{"compound": "YCuAgAl", "space_group": "F-43m", "method": "r²SCAN", "interband imaginary permittivity ε″ at 0.5 eV": 15, "interband imaginary permittivity ε″ at 0.75 eV": 22, "interband imaginary permittivity ε″ at 1 eV": 28, "interband imaginary permittivity ε″ at 1.25 eV": 23, "interband imaginary permittivity ε″ at 1.5 eV": 19, "interband imaginary permittivity ε″ at 2 eV": 16}
{"compound": "La₂Pt₄InGe₃", "space_group": "P-4m2", "method": "r²SCAN", "mean atoms-in-molecules (AIM) charge on La [e]": 1.67, "mean atoms-in-molecules (AIM) charge on Pt [e]": -1.14, "mean atoms-in-molecules (AIM) charge on In [e]": 0.55, "mean atoms-in-molecules (AIM) charge on Ge [e]": 0.23}
{"compound": "In₂AlGa₃P₄Sb₂", "space_group": "Cm", "method": "PET-OMat-S (machine-learned potential)", "E_form [eV/atom]": -0.20}
{"compound": "TiPt₂Al", "space_group": "P4/mmm", "system": "-2% (001) biaxial strain", "method": "PET-MAD-S 1.6 (machine-learned potential)", "frequency of the lowest Γ-point optical mode (negative values denote imaginary frequencies) [cm^-1]": 75.36}
{"compound": "Ag3BiCd2O6", "space_group": "C2/m", "method": "r2SCAN + SOC", "remark": "The undoped crystal's own electrons and holes change the coefficient by 10 μV/K or more up to 10²¹ per cm³ at 300 K, up to 10²¹ at 600 K and up to 10²¹ at 900 K, and the second set's often at heavier doping and lower temperature too. Those values, of which some even have their sign reversed, hang on the overlap, and on giving electrons and holes the same relaxation time. r2SCAN can close a real gap. HSE06 gives these bands a gap of 0.76 eV", "S (undoped, τ ∝ 1/DOS, 300 K) [μV/K]": -65, "S (undoped, τ ∝ 1/DOS, 600 K) [μV/K]": -63, "S (undoped, τ ∝ 1/DOS, 900 K) [μV/K]": -62}
{"compound": "Na₂CrCl₂F₂", "space_group": "P-1", "method": "r2SCAN+U", "energy above the convex hull [meV per atom]": 14, "density ρ [g/cm^3]": 2.69}
{"compound": "YF₃ (yttrium(III) fluoride)", "space_group": "P-3c1", "system": "conduction-band electrons", "method": "r2SCAN + SOC", "remark": "The electrons are so heavy that they may hop rather than move in bands, which the calculation assumes", "maximum S²σ/τ at 300 K [×10¹⁰ W/(m K² s)]": 15, "maximum S²σ/τ at 600 K [×10¹⁰ W/(m K² s)]": 16, "maximum S²σ/τ at 900 K [×10¹⁰ W/(m K² s)]": 15}
{"compound": "rutile tin(IV) oxide", "space_group": "P4₂/mnm", "experimental value": "volume 11.91 Å³/atom (diffraction)", "method": "optB88-vdW", "cell volume per atom [A^3/atom]": 12.7}
{"compound": "Li₂Cu₃(SeO₃)₂(SeO₄)₂", "space_group": "C2/c", "system": "at a temperature of 300 K", "method": "r²SCAN", "median mean free path Λ of thermal energy carriers [nm]": 28, "median speed of heat-carrying phonons [km s⁻¹]": 2.0, "τ_median of heat-conducting phonons [ps]": 12}
{"compound": "FeAlSn", "space_group": "I4mm", "system": "+1.5% (001) biaxial strain", "method": "LAK", "theoretical bandgap energy [eV]": 0.00}
{"compound": "AlBiSe", "space_group": "Pnma", "method": "PBEsol", "E_form [eV/atom]": -0.41}
{"compound": "ZnPd₃O₆", "space_group": "Cmmm", "method": "r²SCAN", "hydrostatic pressure coefficient of the energy gap [meV/GPa]": 3.0, "theoretical bandgap volume deformation potential αV [eV]": -0.60, "theoretical derivative of the smallest direct gap with respect to ln V [eV]": -0.27, "bulk modulus of elasticity [GPa]": 202}
{"compound": "Pb₅SnS₆", "space_group": "C2/m", "method": "r²SCAN", "cell volume per atom [A^3/atom]": 26.3}
{"compound": "RbLi2I2Br", "space_group": "Pnma", "method": "r2SCAN+rVV10", "theoretical bandgap energy [eV]": 4.51}
{"compound": "Sc4PdCuGa2", "space_group": "R-3m", "method": "r²SCAN", "intraband plasma frequency [eV]": 3.40, "RMS Fermi velocity [×10⁵ m/s]": 4.06, "product of electrical resistivity ρ and carrier mean free path λ [×10⁻¹⁶ Ω m²]": 19.2, "ħω_p,min [eV]": 3.39, "largest intraband plasma frequency [eV]": 3.40, "ρλ product along the best axis [×10⁻¹⁶ Ω m²]": 18.9}
{"compound": "NbMo2Si6", "space_group": "C222", "method": "PET-OMat-S (machine-learned potential)", "frequency of the lowest Γ-point optical mode (negative values denote imaginary frequencies) [cm^-1]": 174.1}
{"compound": "Hf₂CrIr", "space_group": "P4/mmm", "method": "r²SCAN", "theoretical energy gap including spin-orbit interaction [eV]": 0.00}
{"compound": "CaAsSe₃", "space_group": "P2₁/c", "method": "r2SCAN+rVV10", "energy separation ΔE to the next valence band [eV]": 0.00}
{"compound": "B4TeO8", "space_group": "C2/c", "method": "r²SCAN", "phonon cutoff frequency [cm^-1]": 1342, "maximum longitudinal phonon frequency at the Gamma point [cm^-1]": 1342, "average phonon frequency [cm^-1]": 635, "Debye characteristic temperature from the first moment of the phonon spectrum [K]": 1219, "largest frequency gap in the phonon band structure [cm^-1]": 0, "phonon zero-point energy EZP [meV per atom]": 118.2}
{"compound": "double perovskite Sm₂CoMnO₆", "method": "Boltzmann equation in the hybrid HSE06", "remark": "without scattering by spins", "ratio of largest to smallest principal lattice thermal conductivity at 300 K from the phonon Boltzmann equation at the HSE06 level": 1.32, "LTC in the most thermally resistive direction at 300 K from the phonon Boltzmann equation at the HSE06 level [W m⁻¹ K⁻¹]": 5.27, "average lattice thermal conductivity at 300 K (HSE06) [W m⁻¹ K⁻¹]": 5.99}
{"compound": "BaPtSi₃", "space_group": "I4mm", "system": "-4.5% (001) biaxial strain", "method": "r²SCAN", "electronic DOS in a window of about ±0.2 eV centered on the Fermi energy [states/eV per atom]": 0.271, "strain energy per atom [meV per atom]": 51.13, "mean in-plane stress σ∥ (positive = tensile) [GPa]": -9.599}
{"compound": "Ag₂GaBS₄", "space_group": "I-4", "system": "Ga vacancy defect", "method": "HSE06", "ε(1+/1-) − Ev [eV]": 0.94, "Ec − ε(1+/1-) [eV]": 1.87, "ε(1-/2-) − Ev [eV]": 1.26, "Ec − ε(1-/2-) [eV]": 1.56, "ε(2-/3-) − Ev [eV]": 1.54, "Ec − ε(2-/3-) [eV]": 1.28}
{"compound": "Mg6Ga2N", "space_group": "Fm-3m", "method": "r²SCAN", "E_form [eV/atom]": -0.31}
{"compound": "Be3GeS5", "space_group": "C2221", "method": "r²SCAN", "compression modulus [GPa]": 72}